Calculated properties

Crystal  Symmetry  System  Functional  Remark  Result  measured
CaMgTe2  R-3m  -  PBEsol  -  static relative permittivity 15.9  -
ZnAl4As4S  R3m  +2.4% biaxial strain in the (0001) plane, other dimensions held  AM05  -  strain energy 12.85 meV atom⁻¹; average in-plane normal stress (+ tensile, − compressive) 3.708 GPa  -
YCuGa2  Cmcm  -  r2SCAN  -  bare conduction-electron plasma energy E_p 4.13 eV; smallest eigenvalue of the unscreened plasma frequency tensor 3.83 eV; energy of the lowest plasmon mode 14.14 eV; solar absorptance α_s (opaque) 44 %; VLT (10 nm film) 19 %; bandwidth of hyperbolic dispersion 0.00 eV  -
Cs2NaLiHfO4  P-1  -  HSE06  -  calculated E_g (direct) 4.58 eV; calculated E_g (with SOC) 4.52 eV; density 4.89 g cm⁻³; formation energy ΔE_cp relative to the most competing phases 37 meV atom⁻¹  -
Pb3(SeO3)2I2  C2/c  -  r2SCAN  -  selenium electric field gradient (V_zz) -35.5 ×10²¹ V/m²; EFG asymmetry parameter η at the Se site 0.20; iodine electric field gradient (V_zz) -12.6 ×10²¹ V/m²; EFG asymmetry parameter η at the I site 0.73; I NQCC (absolute value) 210 MHz; max. NQR freq. (I) 58.2 MHz  -
zircon-type ZrSiO4  -  -  HSE06+D3  -  ΔE_f -3.34 eV/atom  formation enthalpy -486 kcal/mol (zircon, 298 K)
double perovskite La2MgTiO6  -  substitutional Al on the Mg site  r²SCAN with HSE06 band edges  further charges may be stable  unpaired electron count at charge +1 0.00; unpaired electron count at charge 0 1  -
CuAgSn  No. 71  -  r2SCAN  -  ΔE_f 0.12 eV/atom  -
Li2Se  No. 129  -  a learned potential, on a structure that the potential relaxed and DFT didn't  -  MLIP-relaxed volume (no DFT relaxation) 16.50 Å³ per atom; E_f (MLIP energy and geometry, not DFT-relaxed) -1.390 eV/atom; ΔE_MLIP vs. competing phases (MLIP-relaxed, not DFT-relaxed) 74 meV atom⁻¹  Li2Se (Fm-3m): volume 18.05 Å³/atom (diffraction), formation enthalpy -425.9 kJ/mol, or -1.471 eV/atom (298.15 K, bomb calorimetry)
BaZn4Sn12  Im-3  -  r2SCAN  -  EFG asymmetry parameter η at the Sn site 0.07  -
SrAg10Ga2  No. 69  -  r2SCAN  -  plasma frequency ω_p 5.29 eV; root mean square (RMS) electron velocity on the Fermi surface 8.52 ×10⁵ m/s; ρ_0λ product 15.7 ×10⁻¹⁶ Ω m²; lowest plasma frequency ω_p 4.82 eV; ħω_p (max) 5.55 eV; product of bulk resistivity and mean free path (ρ_0λ) along the optimal axis 14.2 ×10⁻¹⁶ Ω m²  -
CaGeN  P4/nmm  +3% uniaxial strain along [001], other dimensions held  r2SCAN  without LO-TO splitting  top zone-centre optical mode 700 cm^-1  -